Calculations on MnSe (space group Amm2) with HSE06 yield a calculated min. direct gap of 2.28 eV. Experimentally, MnSe (F-43m) has a band gap of 3.4 eV (film).